Simulation summary

DFT-HSE06 predicts that Ti substituting for Ga in chalcopyrite CuGaS2 in I-42d (25% Ti) has a computed largest energy gap near the Fermi level of 1.585 eV, a computed gap between the highest occupied and lowest unoccupied levels of 1.585 eV, a net μ_spin per cell of 1 μB and a largest local magnetic moment (spin contribution) of 0.830 μB. Measurements on undoped CuGaS2 (I-42d) find a band gap of 2.53 eV.

r2SCAN-L gives chalcopyrite cadmium silicon diphosphide a computed largest energy gap near the Fermi level of 1.572 eV and a computed gap between the highest occupied and lowest unoccupied levels of 1.572 eV. In experiments on it, the band gap is 2.21 eV (chalcopyrite, 300 K, pseudodirect, undoped).

DFT-HSE06 gives NaTbS2 in R-3m (remark: doubtful) a computed largest energy gap near the Fermi level of 3.000 eV.

HSE06+D3(BJ) predicts that Ge_Al in monoclinic AlSBr in C2/m (1 out of 12) (remark: doubtful) has a computed largest energy gap near the Fermi level of 1.488 eV.

r2SCAN0 predicts that Ti_Sn in orthorhombic SrSnO₃ (strontium tin oxide) in Imma (1 out of 8) has a computed largest energy gap near the Fermi level of 5.502 eV and a computed gap between the highest occupied and lowest unoccupied levels of 5.502 eV. In the lab, SrSnO3 (Pnma) shows an optical gap of 3.88 eV (298 K, direct allowed, undoped sample, UV-visible absorption).

DFT-PBEsol gives V_Al⁰ (site 2 of 6) in monoclinic Al₃N₂P in Cm (supercell size: 36 atoms) a computed largest energy gap near the Fermi level of 0.390 eV and a computed gap between the highest occupied and lowest unoccupied levels of 0.000 eV.

GW (G0W0 from r2SCAN) gives zinc-blende beryllium selenide a computed largest energy gap near the Fermi level of 3.816 eV and a computed gap between the highest occupied and lowest unoccupied levels of 3.816 eV. Experimentally, it has a band gap of 4.3 eV (adamantine, 300 K).

WC predicts that monoclinic In₅Al₃P₇Sb in Pm has a computed largest energy gap near the Fermi level of 0.717 eV and a computed gap between the highest occupied and lowest unoccupied levels of 0.717 eV.

DSH gives a neutral F vacancy (site 5 of 6) in BaVSnF6 in P1 (27-atom cell) (remark: doubtful: the run may have ended in a false, metastable or unconverged electronic or spin state) a computed largest energy gap near the Fermi level of 1.656 eV, a computed gap between the highest occupied and lowest unoccupied levels of 1.656 eV, a net μ_spin per cell of 10 μB and a largest local magnetic moment (spin contribution) of 2.359 μB.

vdW-DF3-opt1 predicts that Liᵢ⁰ in tetragonal AgAlSiTe₄ in I-4 (supercell size: 35 atoms) has a computed largest energy gap near the Fermi level of 1.085 eV and a computed gap between the highest occupied and lowest unoccupied levels of 0.000 eV.

DFT-HSE06 gives Ga_Al in huntite-type YAl₃B₄O₁₂ (1 out of 6) a computed largest energy gap near the Fermi level of 7.267 eV and a computed gap between the highest occupied and lowest unoccupied levels of 7.267 eV. Measurements on undoped YAl3B4O12 (R32) find an optical gap of 7.29 eV (vacuum-ultraviolet transmission cutoff).

rev-vdW-DF2 gives trigonal CsPbInCl₆ in P312 a computed largest energy gap near the Fermi level of 3.333 eV and a computed gap between the highest occupied and lowest unoccupied levels of 3.333 eV.